First-principles data

compound & space group & method & result & experiment \\
\hline
HfSiC$_2$ & P6$_3$mc, no. 186 & DFT (r2SCAN) & third-law entropy at 298.15 K 66.80 J/(mol K) & - \\
GaScZnO$_4$ & R3m, no. 160 & DFT (r2SCAN) & S$_{vib}$(50 K) 6.3 J/(mol K); S$_{vib}$(100 K) 27.3 J/(mol K); S$_{vib}$(200 K) 80.5 J/(mol K); S$_{vib}$(298 K) 128.1 J/(mol K); S$_{vib}$(600 K) 233.1 J/(mol K); S$_{vib}$(1000 K) 318.5 J/(mol K) & - \\
YZrAs2 & P4/mmm & DFT (r2SCAN) & formation energy relative to the convex hull 69 meV per atom; cohesive energy E$_c$ 5.39 eV atom⁻¹; D(E$_F$) 0.36 per eV per atom; bare electronic specific heat coefficient γ 3.40 mJ/(mol K²); ρ 6.16 g/cm^3 & - \\
Mn$_6$O$_5$F$_7$ & C2, no. 5 & r²SCAN+U & formation energy relative to the convex hull 36 meV per atom; D(E$_F$) 0.10 per eV per atom; bare electronic specific heat coefficient γ 4.5 mJ/(mol K²); ρ 4.39 g/cm^3 & - \\
Al$_8$Ni$_4$Sc & I4/mmm, no. 139 & DFT (r2SCAN) & formation energy relative to the convex hull 8 meV per atom; cohesive energy E$_c$ 4.56 eV atom⁻¹; D(E$_F$) 0.34 per eV per atom; bare electronic specific heat coefficient γ 10.3 mJ/(mol K²); ρ 4.60 g/cm^3 & - \\
LaYPd4 & Cmcm & DFT (r2SCAN) & formation energy relative to the convex hull 33 meV per atom; cohesive energy E$_c$ 4.93 eV atom⁻¹; D(E$_F$) 0.28 per eV per atom; bare electronic specific heat coefficient γ 3.96 mJ/(mol K²); ρ 8.91 g/cm^3 & - \\
YCoRhGe2 & I-4m2 & DFT (r2SCAN) & formation energy relative to the convex hull 20 meV per atom; cohesive energy E$_c$ 5.15 eV atom⁻¹; D(E$_F$) 0.49 per eV per atom; bare electronic specific heat coefficient γ 5.75 mJ/(mol K²); ρ 7.82 g/cm^3 & - \\
GaCu$_3$Ti$_4$ & R$\bar{3}$m, no. 166 & DFT (r2SCAN) & formation energy relative to the convex hull 70 meV per atom; cohesive energy E$_c$ 4.35 eV atom⁻¹; D(E$_F$) 0.80 per eV per atom; bare electronic specific heat coefficient γ 15.04 mJ/(mol K²); ρ 6.38 g/cm^3 & - \\
GaTiBr$_6$ & R$\bar{3}$, no. 148 & PBEsol+DMFT & Sommerfeld coefficient γ 8.136 mJ/(mol K²) & - \\
kusachiite (copper bismuth oxide) (Bi2CuO4) & - & harmonic phonons (r²SCAN+U, with PBEsol+U's Born charges) & S$_{vib}$ (298 K, r2SCAN+U) 179.2 J/(mol K); r2SCAN+U harmonic constant-volume heat capacity at 298 K 144.2 J/(mol K); r2SCAN+U frequency of the lowest cell-doubling zone-boundary phonon (imaginary modes listed as negative) 28 cm^-1; first phononic bandgap edge ratio f$_{upper}$/f$_{lower}$ from r2SCAN+U (1 when there is no gap) 1; max. phonon frequency at q = 0 (r2SCAN+U, without NAC) 586 cm^-1; wavenumber of the largest imaginary mode at the r²SCAN+U level (written as negative, 0 if absent) 0 cm^-1 & Bi2CuO4 (P4/ncc): highest zone-centre phonon 589 cm⁻¹ (film, 700 nm, 295 K, Raman) \\
Ir$_2$La$_3$Ge$_3$ & Cmcm, no. 63 & DFT (r2SCAN) & formation energy relative to the convex hull 37 meV per atom; cohesive energy E$_c$ 5.62 eV atom⁻¹; D(E$_F$) 0.64 per eV per atom; bare electronic specific heat coefficient γ 12.08 mJ/(mol K²); ρ 9.17 g/cm^3; ΔE$_f$ with SOC -0.913 eV atom⁻¹ & - \\
Sn$_3$Ir$_2$RhMg$_3$ & P$\bar{6}$2m, no. 189 & DFT (r2SCAN) & formation energy relative to the convex hull 55 meV per atom; cohesive energy E$_c$ 4.26 eV atom⁻¹; D(E$_F$) 0.44 per eV per atom; bare electronic specific heat coefficient γ 9.27 mJ/(mol K²); ρ 9.44 g/cm^3; ΔE$_f$ with SOC -0.400 eV atom⁻¹ & - \\